CoMn5S8 (space group F-43m, no. 216) by hybrid DFT (HSE06) → computed gap of one spin 2.02 eV
AgAlTe2 (space group I-42d, no. 122) by DFT (r2SCAN) → volume 31 Å³ per atom [measured: volume 29.31 Å³/atom (diffraction)]
B7Co3IO13 (space group R3c, no. 161) by r2SCAN+U → net magnetic moment 0.0 μB per atom
SrNbO3 (space group P4/mbm) by DFT (r2SCAN) → absorption of a small sphere in water (400 to 700 nm) 12 μm²/μm³, absorption of a small sphere in water (700 to 1350 nm) 51 μm²/μm³
TeZn, defect pair of substitutional Cl on the Te site and substitutional Cl on the Te site by hybrid DFT (HSE06) (remark: the host may rearrange around Cl_Te–Cl_Te(0)) → net spin moment (charge 0) 0 μB
hambergite (BBe2HO4) by DFT (r2SCAN) → nearest neighbours (H–O) 0.97 Å, nearest neighbours (B–O) 1.37 Å, nearest neighbours (Be–O) 1.61 Å
Ba5Ir2 (space group C2/c, no. 15) by DFT (r2SCAN) → states at the Fermi level per eV per atom of its element (Ba 5d) 0.54, states at the Fermi level per eV per atom of its element (Ir 5d) 0.22
W2MoTe6 (space group P3m1) by r2SCAN+rVV10 → nearest neighbours (Mo–Te) 2.72 Å, nearest neighbours (W–Te) 2.72 Å
Mg2MnN2 (space group C2/m, no. 12), T/K = 300 by DFT (r2SCAN) → cubic forces at classical thermal displacements percent of harmonic 16, four phonon percent of heat carrying phonons scattering 8, tunnelling percent of conductivity 2
Ti6BP2 (space group P-62m), (10-10) surface, 16.9 Å film by DFT (r2SCAN) → density of states within about 0.2 eV of the Fermi level 0.756 states/eV per atom
LaSiV (space group P4/nmm, no. 129) by DFT (r2SCAN) → unscreened plasma energy of free electrons 2.41 eV, lowest plasmon 14.57 eV, sunlight absorbed by an opaque piece 49 %, daylight through a 10 nm film 29 %, mean interband ε2 from 800 to 2500 nm 28
HgO6TeZr (space group P-31c, no. 163) by r2SCAN shifted to the HSE06 gap → refractive index at long wavelengths 2.06, electronic permittivity 4.24, refractive index at 589 nm 2.12, birefringence at long wavelengths 0.094, birefringence at 589 nm 0.094, Abbe number 23
BaCuSe3Y (space group Cmcm, no. 63), self-trapped electron polaron by r2SCAN+rVV10 (remark: no self-trapped carrier was found) → trapping energy 0.00 eV
K5AgBr6 (space group C2/m) by r2SCAN+rVV10 → field gradient Vzz (Ag) -1.16 ×10²¹ V/m², field gradient's asymmetry (Ag) 0.11
CMn2 (space group P63/mmc, no. 194), lattice fixed to that of Mn2N by DFT (r2SCAN) → computed band gap 0.0 eV
Ba6BiSb2Br3 (space group C2/m) by SevenNet-0 (machine-learned potential) → bulk modulus 40 GPa
GeO4V(310) surface (space group I41md, no. 109), terminated by 2 O over GeV, from the bulk band edges by r2SCAN+U → surface electron affinity 5.6 eV
Ba2CsF11Ti2 (space group I-4m2, no. 119) by r2SCAN+U → magnetisation 0.082 T
Ta2NbRu (space group P4/mmm) by DFT (r2SCAN) → mean interband ε2 from 800 to 2500 nm 46
CrMgO4 (space group Cmcm, no. 63), substitutional Tb on the Mg site by hybrid DFT (HSE06) (remark: further charges may be stable; 4f levels left out) → transition level above valence band (+1/0) 2.68 eV, transition level below conduction band (+1/0) 1.11 eV
FePt12V3 (space group P4/mmm, no. 123) by DFT (r2SCAN) → states at the Fermi level 0.93 per eV per atom
Cl6CuLuRb2 (space group Fm-3m, no. 225) by r2SCAN+rVV10 → energy above hull 24 meV/atom, cohesive energy 3.95 eV/atom, density 3.99 g/cm³
Au2Be (space group Pnnm) by DFT (r2SCAN) → volume 15 Å³ per atom
HfSiO4 (space group I41/amd), Si vacancy by hybrid DFT (HSE06) (remark: v_Si(+2) can rearrange into a lower defect; the host may rearrange around v_Si(+2); v_Si can rearrange into a lower defect) → metastable transition level above valence band (+2/+1) 0.54 eV, metastable transition level below conduction band (+2/+1) 6.70 eV
Zr2Ag3 (space group I4/mmm) by DFT (r2SCAN) → lowest optical phonon at the zone centre (negative if imaginary) 83.97 cm⁻¹
Br2Mn (space group C2/m, no. 12) by DFT (LDA) → largest spin moment on one atom 4.737 μB [measured: Br2Mn (CdI2 type, P-3m1): ordered moment 5 μB (for Mn)]
In3AlP4 (space group P-43m), Mn on In's site, in the growth that favours it most by r2SCAN with HSE06 band edges → formation energy with Fermi level at valence band top (charge -1) 1.64 eV, formation energy with Fermi level at valence band top (charge -2) 4.58 eV
Y6InSe5 (space group C2/m) by r2SCAN+rVV10 → shear modulus 44.7 GPa, Young's modulus 112 GPa, Poisson ratio 0.26, density 5.84 g/cm³, hydrostatic bulk modulus 76.4 GPa, universal anisotropy index 1.5
Ba2LiN4Tc (space group P21/m, no. 11) by hybrid DFT (HSE06) → computed least direct gap 2.48 eV, computed band gap with spin-orbit coupling 2.48 eV
GdTe (space group Fm-3m, no. 225) by r2SCAN+rVV10 → elastic constant (C11) 171 GPa, elastic constant (C12) 12.6 GPa, elastic constant (C44) 8.7 GPa
CHf2Te (space group P63/mmc, no. 194) by DFT (r2SCAN) → shear modulus 104 GPa, Young's modulus 254 GPa, Poisson ratio 0.22, density 11.7 g/cm³, hydrostatic bulk modulus 150 GPa, universal anisotropy index 0.03
Mg3PdY3Zn2 (space group P-62m, no. 189) by DFT (r2SCAN) → shear modulus 26.8 GPa, Young's modulus 70.3 GPa, Poisson ratio 0.31, density 4.74 g/cm³, hydrostatic bulk modulus 63.1 GPa, universal anisotropy index 1.7